DFT results

In$_4$Ga$_3$P$_7$ (space group Cm) | SOGGA11 | calculated largest eigenvalue gap in the neighborhood of the Fermi level 0.603 eV | calculated E$_{gap}$ (HOMO-LUMO) 0.603 eV
Sr4GeP4 (space group P-43n) | r2SCAN+rVV10 | elastic constant C$_{11}$ 104 GPa | elastic constant C$_{12}$ 27.4 GPa | elastic constant C$_{44}$ 29.5 GPa
half-Heusler TaRhSn | r2SCAN shifted to the HSE06 gap | static index of refraction (electronic only) 4.11 | electronic contribution to the dielectric constant 16.9 | index of refraction n for 589 nm light 5.44 | direct optical absorption onset E$_{onset}$ at 1 μm⁻¹ 2.09 eV | calculated onset–gap separation (E$_{onset}$ − E$_{gap}$) 0.47 eV | direct optical absorption onset E$_{onset}$ at 10 μm⁻¹ 2.35 eV
C15 LaMg2 (space group Fd-3m) | DFT-r2SCAN | atomic volume 28.3 Å³/atom [expt.: volume 28.49 Å³/atom (295 K, diffraction)]
Mo$_2$IrB$_2$ (space group Pnnm), (221)-oriented surface, B-terminated, with Mo$_2$B beneath | DFT-r2SCAN | work function φ 4.94 eV
Ti$_4$MoAl$_3$ (space group P4/mmm) | SevenNet-l3i5 (machine-learned potential) | bulk modulus K 120 GPa
ZrIr (space group Cmcm) | DFT-r2SCAN | worst-axis ρ$_{0λ}$ 19.8 ×10⁻¹⁶ Ω m²
Mg2Mo3O8 (space group P63mc), Cl on O's site, site 2a at 0 0 0.05 | r2SCAN with HSE06 band edges | luminescence band width at 300 K for capture of a hole by the defect with charge 0 0.49 eV
Y$_4$P$_2$SeS (space group P2/m) | DFT-r2SCAN | reflectivity at 450 nm 23 % | reflectivity at 550 nm 14 % | reflectivity at 633 nm 5 % | reflectivity at 650 nm 6 %
Cd$_4$BeTe$_5$ (space group I-4) | HSEsol | total (electronic + ionic) dielectric constant 9.9
AgGa$_2$AsTe$_2$ (space group I-4m2) | DFT (LDA) | lowest optical-branch frequency at the BZ center (negative for an imaginary mode) 32.50 1/cm
AgCu$_2$TaTe$_4$ (space group P-42m), temperature: 600, bands: hse06, carriers: electrons, doping: 19 | r2SCAN's bands fitted to HSE06's (with spin-orbit coupling) | E$_g$ used (HSE06+SOC) 1.59 eV
HfCoAs (space group Pnma) | the RPA on formation and cohesion (on r2SCAN's orbitals) (remark: from ferromagnetic hcp Co) | random-phase-approximation (RPA) formation energy -0.81 eV per atom
TaW$_2$Se$_2$S$_4$ (space group P3m1) | DFT-HSE06 | magnitude of the largest Ta magnetic moment within atomic spheres 0.36 μ_B
CoSi$_2$(111) (Fm-3m) on PbTiO$_3$(100) (P4mm) | r2SCAN+rVV10 (remark: this method failed a lab check: work of separation) | work of separation 1.44 J m⁻²
TiTa$_3$C$_4$ (space group Pm-3m) | DFT-r2SCAN | electron–phonon coupling constant λ 0.64 | share of the total EPC constant due to the three lowest-frequency phonon branches 28 % | superconducting T$_c$ 5.2 K | superconducting Tc from anisotropic theory 5.6 K | superconducting transition temperature from the McMillan formula 6.2 K | Tc (Allen-Dynes) 6.4 K
NaPrSnSe$_3$ (space group P3m1), (01-11)-oriented surface | r2SCAN+rVV10 | surface energy per unit area 0.53 J m⁻²
CuInGeS$_4$ (space group I-4), +3% biaxial strain parallel to (100) | DFT-r2SCAN (remark: without LO-TO splitting) | top zone-centre optical mode 370 1/cm
Ca$_2$Pd$_2$Bi$_3$ (space group C2/m) | r2SCAN+rVV10 | average QTAIM atomic volume of Ca 15.4 Å3 | average QTAIM atomic volume of Pd 25.6 Å3 | average QTAIM atomic volume of Bi 31.9 Å3
wurtzite AlSb | DFT-HSE06 | calculated E$_{gap}$ 1.61 eV [expt.: AlSb (zincblende, F-43m): band gap 1.6 eV (0 K)]
BaAg$_2$SnSe$_4$ (space group I222) | r2SCAN+rVV10 | effective mass of electrons along the crystallographic a axis 0.19 m_0 | effective electron mass in the b direction 0.29 m_0 | m$_e$*[001] 0.46 m_0
Ba$_2$BN$_2$F (space group Pnma), B-site vacancy (VB), in the growth regime where the defect forms most readily | r2SCAN with HSE06 band edges | formation energy at the VBM for charge state -3 10.92 eV
NaVO$_2$F$_2$ (space group P2$_1$), Pb atom occupying a Na lattice site (Pb$_{Na}$), on 1 of 4 sublattice sites | DFT-HSE06 | calculated largest eigenvalue gap in the neighborhood of the Fermi level 1.795 eV | calculated E$_{gap}$ (HOMO-LUMO) 0.000 eV | total spin magnetic moment of the cell 1 μ_B | largest local magnetic moment (spin contribution) 0.302 μ_B
Tb$_3$WO$_6$(BO$_3$) (space group P6$_3$), B-site vacancy (VB) | r2SCAN with HSE06 band edges (remark: further charges may be stable; 4f levels left out) | (-/3-) CTL above the VBM 2.71 eV | (-/3-) CTL below the CBM 2.15 eV